When Ba4Ir3O12Pa (space group R-3m, rhombohedral) is calculated with r2SCAN shifted to the HSE06 gap, the refractive index at 589 nm (across c) is 2.33 and the refractive index at 589 nm (along c) is 4.62.

When CoF6LiNa2 (space group I4/m, tetragonal) is calculated with r2SCAN+U, the field gradient Vzz (Na) is -0.89 ×10²¹ V/m², the field gradient's asymmetry (Na) is 0.00, the quadrupole coupling size (Na) is 2.24 MHz, the highest NQR line (Na) is 1.12 MHz, the field gradient Vzz (Li) is 0.023 ×10²¹ V/m² and the field gradient's asymmetry (Li) is 0.01.

When CoSe2Ta (space group P2_1/c, monoclinic) is calculated with r2SCAN+rVV10, the calculated band gap is 0.00 eV.

We ran r2SCAN+rVV10 on C12H10CrO6 (space group P21) and found that its calculated band gap is 2.34 eV.

When Sc3PS2 (space group P-3m1) is calculated with DFT-r2SCAN (remark: metallic, and in good metals electrons carry most of the heat), the bulk over shear modulus is 1.57, the longitudinal sound speed is 7.34 km/s, the transverse sound speed is 4.31 km/s, the mean sound speed is 4.78 km/s, the Debye temperature is 542 K and the minimum lattice thermal conductivity is 1.3 W/(m K).

We ran r2SCAN+D3(BJ) on BiI6Rh (space group C2, monoclinic) (-2.25% uniaxial strain along [100]) and found that its energy relative to the unstrained cell is 1.511 meV/atom and its uniaxial stress, positive in tension is -0.562 GPa.

When triclinic HfZrO4 (001) [baddeleyite (001)] on a Cu2ZnGeS4 (001) substrate is calculated with r2SCAN+rVV10 with HSE06 band edges, the valence offset (film less substrate) is -3.03 eV and the conduction offset (film less substrate) is 0.67 eV.

When Au2BiIn2Sb (space group R3m, rhombohedral) is calculated with DFT-r2SCAN, the density is 10.22 g/cm³, the mean distance to the nearest neighbour is 2.880 Å, the lattice constant a is 4.621 Å, the lattice constant c is 25.15 Å and the mean distance from the Bi site to its 4 nearest neighbours is 3.036 Å.

When Au2MgMn (space group P4/mmm, tetragonal) is calculated with DFT-r2SCAN, the resistivity times mean free path along worst axis is 10.2 ×10⁻¹⁶ Ω m² and the spin polarisation of current is 15 %.

When F2H18N2Pb6Pd (space group C2/m, monoclinic) is calculated with r2SCAN+rVV10, the volume is 15.2 Å³ per atom.

When KPuSe4 (space group P4/nbm, tetragonal) is calculated with r2SCAN+rVV10, the mean Bader basin volume (K) is 21.5 Å³, the mean Bader basin volume (Pu) is 20.6 Å³ and the mean Bader basin volume (Se) is 30.2 Å³.

When MgN2Zn2 (space group P-3m1, trigonal) is calculated with DFT-r2SCAN, the electrons per atom (filled shells, Zn 3d) is 10, the band centre from the valence band top (filled shells, Zn 3d) is -6.57 eV, the electrons per atom (filled shells, N 2p) is 4.9 and the band centre from the valence band top (filled shells, N 2p) is -3.06 eV.

When a bilayer of AlGeTe3 is calculated with r2SCAN+rVV10 (remark: this method failed a lab check: work of separation), the work of separation is 0.245 J/m².

We ran r2SCAN+DMFT at 600 K with J = 0.66 eV and a fixed double counting on Mo2MnB2 (space group P4/mbm) (j: 0.66, double counting: fixed, bands: r2scan, kelvin: 600) and found that its magnetic ions' share of the states at the poorer edge of the gap by DMFT, taken as 0 if there is no gap or a wide band sets it is 0.00 %.

We ran DFT-r2SCAN on Ga2O5Zn2 (space group R3m, rhombohedral) and found that its highest phonon frequency is 758 cm-1, its highest longitudinal phonon frequency at gamma is 736 cm-1, its mean phonon frequency is 353 cm-1, its Debye temperature of the mean phonon frequency is 676 K, its widest phonon gap is 34 cm-1 and its zero point energy is 65.6 meV/atom.

When AgUBr6 (space group P-31m) is calculated with r2SCAN+rVV10, the net magnetic moment is 0.12 μB per atom.

We ran DFT-r2SCAN on Sc6Cu5In (space group Cmmm) and found that its resistivity times mean free path along worst axis is 15.8 ×10⁻¹⁶ Ω m².

When alpha-MnTe (space group P6_3/mmc, hexagonal) is calculated with GW (G0W0 from r2SCAN), the calculated least direct gap is 1.93 eV, the calculated band gap with spin-orbit coupling is 0.98 eV, the quasiparticle weight at valence top is 0.73 and the quasiparticle weight at conduction bottom is 0.74. Measurements on it find a smallest direct gap of 1.3 eV (NiAs type, approximate) and a band gap of 1.3 eV (roughly, an indirect gap, at liquid-helium temperature, on a bulk sample).

When a-Te50S35P15 is calculated with r2SCAN+rVV10 (remark: a learned potential made the glass), the harmonic heat capacity (500 K) is 0.302 J/(g K) and the harmonic heat capacity (600 K) is 0.305 J/(g K).

We ran rev-vdW-DF2 on HRu2Ta (space group Immm, orthorhombic) and found that its density is 13.56 g/cm³ and its states at Fermi level is 1.079 per eV per atom.

We ran DFT-HSE06 on Br5SbSr4 (space group Immm, orthorhombic) and found that its calculated band gap is 2.07 eV.

When Ba4Mn3O12Y (space group R-3m, rhombohedral) is calculated with r2SCAN+U (remark: may be too low, without LO-TO splitting), the highest phonon frequency is 750 cm-1.

We ran DFT-r2SCAN on Ag2PdSc (space group F-43m, cubic) and found that its plasma frequency is 6.29 eV, its rms Fermi velocity is 7.39 ×10⁵ m/s and its resistivity times mean free path is 9.30 ×10⁻¹⁶ Ω m².

We ran r2SCAN+rVV10 on NiVTe2 (space group Pmna) and found that its bulk modulus is 37 GPa.